B1 CaO / r²SCAN, harmonic / vibrational entropy at 298 K by r2SCAN 39.6 J/(mol K) / highest phonon at Γ without the LO shift by r2SCAN 284 cm⁻¹ / most imaginary phonon (negative, or 0 if there is none) by r2SCAN 0 cm⁻¹ / lowest optical phonon at Γ (negative if imaginary) by r2SCAN 284 cm⁻¹ / mean phonon frequency by r2SCAN 295 cm⁻¹ / zero-point energy by r2SCAN 54.9 meV per atom [lab value: standard entropy = 9.5 cal/(mol K) (cubic), highest zone-centre phonon = 295 cm⁻¹ (infrared dielectric response)]